HSE06 predicts that RbLi4NbO5 (space group P-1, #2) has a calculated least direct gap of 5.62 eV and a calculated band gap with spin-orbit coupling of 5.56 eV. r²SCAN+U gives Li2FeAlO4 (space group Pc, #7) a calculated least direct gap of 3.64 eV. HSE06 gives h-LiMnBO3 a calculated least direct gap of 4.21 eV. r²SCAN+rVV10 gives Sb6O5F8 (space group P1, #1) a calculated least direct gap of 3.62 eV and a calculated band gap with spin-orbit coupling of 3.52 eV. GW (G₀W₀@r²SCAN) gives SI2O6 (space group C2/c, #15) a calculated least direct gap of 3.92 eV, a quasiparticle weight at valence top of 0.76, a quasiparticle weight at conduction bottom of 0.78, a calculated band gap with spin-orbit coupling of 3.68 eV and a calculated least direct gap with spin-orbit coupling of 3.82 eV. HSE06 gives SiF4 (space group I-43m, #217) a calculated least direct gap of 11.13 eV. HSE06 gives AlGeTe (space group R-3m, #166) a calculated least direct gap of 1.26 eV and a calculated band gap with spin-orbit coupling of 1.19 eV. HSE06 gives CeNiNpO6 (space group P-31c) a calculated least direct gap of 3.00 eV. HSE06 predicts that YMnTeO6 (space group C2/c) has a calculated least direct gap of 3.22 eV and a calculated band gap with spin-orbit coupling of 3.20 eV. HSE06 gives Be2GeSiAs4 (space group I-4) a calculated least direct gap of 1.71 eV, a calculated band gap with spin-orbit coupling of 1.14 eV, a density of 4.51 g/cm³ and an energy above competing phases of 1 meV/atom. r²SCANh gives RbCu2VS4 (space group Ama2, #40) (on the r2SCAN structure) a calculated least direct gap of 2.06 eV. Experiment gives RbCu2VS4 (Ama2) a band gap of 1.45 eV (optical measurement). HSE06 predicts that Ba4GaTaO8 (space group Cmmm, #65) has a calculated least direct gap of 4.84 eV, a calculated band gap with spin-orbit coupling of 4.80 eV and a calculated least direct gap with spin-orbit coupling of 4.80 eV. HSE06 predicts that Cs2CrF6 (space group Fm-3m) has a calculated least direct gap of 3.33 eV. HSE06 predicts that NH4Co(HCO2)Cl2 (space group C2/c, #15) has a calculated least direct gap of 4.53 eV. HSE06 gives B2 CaO a calculated least direct gap of 4.82 eV. Experimentally, CaO (Fm-3m) has a smallest direct gap of 7.08 eV (assigned to Γ though others put the least direct gap at X, at an unstated temperature). HSE06 predicts that Mg2Cd2SeS3 (space group R3m, #160) has a calculated least direct gap of 2.21 eV. HSE06 predicts that Na3ScSb2S6 (space group C2/m) has a calculated least direct gap of 2.22 eV, a calculated band gap with spin-orbit coupling of 1.96 eV and a calculated least direct gap with spin-orbit coupling of 2.15 eV. HSE06 gives Na2Mn3Br6Cl2 (space group R-3m) a calculated least direct gap of 4.47 eV. HSE06+D3 gives AuSCl (space group P-1, #2) a calculated least direct gap of 1.42 eV, a density of 6.33 g/cm³ and an energy above competing phases of 2 meV/atom. r²SCAN predicts that Li4AlNbO6 (space group C2) has a calculated least direct gap of 4.34 eV. HSE06 gives FrK2VO4 (space group I-42m, #121) a calculated least direct gap of 5.25 eV and a calculated band gap with spin-orbit coupling of 5.18 eV. HSE06 gives YAuSe2 (space group Ima2, #46) a calculated least direct gap of 1.66 eV, a calculated band gap with spin-orbit coupling of 1.42 eV and a calculated least direct gap with spin-orbit coupling of 1.61 eV. HSE06 predicts that KSmHP3O10 (space group P-1) (remark: 4f levels left out) has a calculated least direct gap of 7.49 eV. HSE06 gives Ag3Hf2F14 (space group P-1) a calculated least direct gap of 2.95 eV and a calculated band gap with spin-orbit coupling of 2.87 eV.